Computed values

r2SCAN predicts that Sr3Zn2P4 (C2/m) has a bulk over shear modulus of 1.53, a longitudinal sound speed of 5.11 km/s, a transverse sound speed of 3.02 km/s, a mean sound speed of 3.35 km/s, a Debye temperature of 351 K and a minimum lattice thermal conductivity of 0.77 W/(m K). r2SCAN gives Sc2NiGa (P4/mmm) (remark: metallic, and in good metals electrons carry most of the heat) a bulk over shear modulus of 2.18, a longitudinal sound speed of 5.50 km/s, a transverse sound speed of 2.93 km/s, a mean sound speed of 3.28 km/s, a Debye temperature of 378 K and a minimum lattice thermal conductivity of 0.95 W/(m K). r2SCAN predicts that Ba3Pb2(BO3)3Br (C222_1) has a bulk over shear modulus of 2.15, a longitudinal sound speed of 3.80 km/s, a transverse sound speed of 2.03 km/s, a mean sound speed of 2.27 km/s, a Debye temperature of 263 K and a minimum lattice thermal conductivity of 0.66 W/(m K). r2SCAN+rVV10 predicts that C12H12FeO6 (P2_1/c) has a bulk over shear modulus of 2.21, a longitudinal sound speed of 5.39 km/s, a transverse sound speed of 2.86 km/s, a mean sound speed of 3.20 km/s, a Debye temperature of 454 K and a minimum lattice thermal conductivity of 1.4 W/(m K). r2SCAN predicts that TiNbCuAu (P4mm) (remark: metallic, and in good metals electrons carry most of the heat) has a bulk over shear modulus of 3.25, a longitudinal sound speed of 4.81 km/s, a transverse sound speed of 2.25 km/s, a mean sound speed of 2.53 km/s, a Debye temperature of 300 K and a minimum lattice thermal conductivity of 0.82 W/(m K). r2SCAN+rVV10 predicts that HgCr2O7 (P3_2) has a bulk over shear modulus of 2.57, a longitudinal sound speed of 3.41 km/s, a transverse sound speed of 1.72 km/s, a mean sound speed of 1.93 km/s, a Debye temperature of 241 K and a minimum lattice thermal conductivity of 0.67 W/(m K). r2SCAN predicts that CoN (F-43m) (remark: metallic, and in good metals electrons carry most of the heat) has a bulk over shear modulus of 3.60, a longitudinal sound speed of 6.56 km/s, a transverse sound speed of 2.95 km/s, a mean sound speed of 3.33 km/s, a Debye temperature of 466 K and a minimum lattice thermal conductivity of 1.5 W/(m K). r2SCAN+rVV10 predicts that BiXeF9 (P-1) has a bulk over shear modulus of 1.77, a longitudinal sound speed of 2.53 km/s, a transverse sound speed of 1.44 km/s, a mean sound speed of 1.60 km/s, a Debye temperature of 193 K and a minimum lattice thermal conductivity of 0.50 W/(m K). r2SCAN+rVV10 predicts that Cs2SnS3 (C2/m) has a bulk over shear modulus of 3.13, a longitudinal sound speed of 2.57 km/s, a transverse sound speed of 1.22 km/s, a mean sound speed of 1.37 km/s, a Debye temperature of 124 K and a minimum lattice thermal conductivity of 0.26 W/(m K). r2SCAN predicts that SrLaAu2Ge2 (Imm2) (remark: metallic, and in good metals electrons carry most of the heat) has a bulk over shear modulus of 2.31, a longitudinal sound speed of 3.61 km/s, a transverse sound speed of 1.89 km/s, a mean sound speed of 2.12 km/s, a Debye temperature of 217 K and a minimum lattice thermal conductivity of 0.49 W/(m K). r2SCAN predicts that Ca2Zn3InGa4 (P-4m2) (remark: metallic, and in good metals electrons carry most of the heat) has a bulk over shear modulus of 1.67, a longitudinal sound speed of 4.50 km/s, a transverse sound speed of 2.60 km/s, a mean sound speed of 2.88 km/s, a Debye temperature of 317 K and a minimum lattice thermal conductivity of 0.74 W/(m K). r2SCAN gives SrPt (P6_3/mmc) (remark: metallic, and in good metals electrons carry most of the heat) a bulk over shear modulus of 2.34, a longitudinal sound speed of 3.38 km/s, a transverse sound speed of 1.76 km/s, a mean sound speed of 1.97 km/s, a Debye temperature of 194 K and a minimum lattice thermal conductivity of 0.42 W/(m K). r2SCAN predicts that SrTiSi2O7 (Cmcm) has a bulk over shear modulus of 2.08, a longitudinal sound speed of 6.84 km/s, a transverse sound speed of 3.70 km/s, a mean sound speed of 4.13 km/s, a Debye temperature of 530 K and a minimum lattice thermal conductivity of 1.5 W/(m K). r2SCAN predicts that Ti2Ta3W (P-1) (remark: metallic, and in good metals electrons carry most of the heat) has a bulk over shear modulus of 2.62, a longitudinal sound speed of 4.56 km/s, a transverse sound speed of 2.29 km/s, a mean sound speed of 2.57 km/s, a Debye temperature of 296 K and a minimum lattice thermal conductivity of 0.76 W/(m K). r2SCAN+U+rVV10 gives TiCl3 (C2/m) a bulk over shear modulus of 1.76, a longitudinal sound speed of 3.38 km/s, a transverse sound speed of 1.92 km/s, a mean sound speed of 2.13 km/s, a Debye temperature of 220 K and a minimum lattice thermal conductivity of 0.48 W/(m K). r2SCAN predicts that Ta3MoMn2 (P4/mmm) (remark: metallic, and in good metals electrons carry most of the heat) has a bulk over shear modulus of 2.49, a longitudinal sound speed of 5.20 km/s, a transverse sound speed of 2.66 km/s, a mean sound speed of 2.98 km/s, a Debye temperature of 360 K and a minimum lattice thermal conductivity of 0.96 W/(m K). r2SCAN gives La4Al13 (C2/m) (remark: metallic, and in good metals electrons carry most of the heat) a bulk over shear modulus of 1.77, a longitudinal sound speed of 5.40 km/s, a transverse sound speed of 3.07 km/s, a mean sound speed of 3.41 km/s, a Debye temperature of 361 K and a minimum lattice thermal conductivity of 0.81 W/(m K). r2SCAN predicts that Zn3Al (Pmmm) (remark: metallic, and in good metals electrons carry most of the heat) has a bulk over shear modulus of 6.26, a longitudinal sound speed of 4.13 km/s, a transverse sound speed of 1.50 km/s, a mean sound speed of 1.70 km/s, a Debye temperature of 206 K and a minimum lattice thermal conductivity of 0.66 W/(m K). r2SCAN+rVV10 predicts that Y3Sb2P (P-3m1) (remark: metallic, and in good metals electrons carry most of the heat) has a bulk over shear modulus of 1.59, a longitudinal sound speed of 4.94 km/s, a transverse sound speed of 2.89 km/s, a mean sound speed of 3.20 km/s, a Debye temperature of 318 K and a minimum lattice thermal conductivity of 0.66 W/(m K). r2SCAN predicts that AgSO3 (P21/c) has a bulk over shear modulus of 3.11, a longitudinal sound speed of 2.36 km/s, a transverse sound speed of 1.12 km/s, a mean sound speed of 1.26 km/s, a Debye temperature of 152 K and a minimum lattice thermal conductivity of 0.42 W/(m K). r2SCAN gives BaCeO3 (Pnma) a bulk over shear modulus of 2.37, a longitudinal sound speed of 5.46 km/s, a transverse sound speed of 2.84 km/s, a mean sound speed of 3.18 km/s, a Debye temperature of 367 K and a minimum lattice thermal conductivity of 0.93 W/(m K). When it is measured, the Debye temperature is 365 K (polycrystal, calorimetric, adiabatic calorimetry). r2SCAN+U predicts that β-BiFeO3 (Pnma) has a bulk over shear modulus of 2.38, a longitudinal sound speed of 5.71 km/s, a transverse sound speed of 2.96 km/s, a mean sound speed of 3.32 km/s, a Debye temperature of 431 K and a minimum lattice thermal conductivity of 1.2 W/(m K). r2SCAN gives La3NiGa (C2/m) (remark: metallic, and in good metals electrons carry most of the heat) a bulk over shear modulus of 3.45, a longitudinal sound speed of 3.01 km/s, a transverse sound speed of 1.38 km/s, a mean sound speed of 1.55 km/s, a Debye temperature of 155 K and a minimum lattice thermal conductivity of 0.36 W/(m K). r2SCAN gives BaLaON (Pca2_1) a bulk over shear modulus of 4.39, a longitudinal sound speed of 3.95 km/s, a transverse sound speed of 1.65 km/s, a mean sound speed of 1.87 km/s, a Debye temperature of 194 K and a minimum lattice thermal conductivity of 0.49 W/(m K).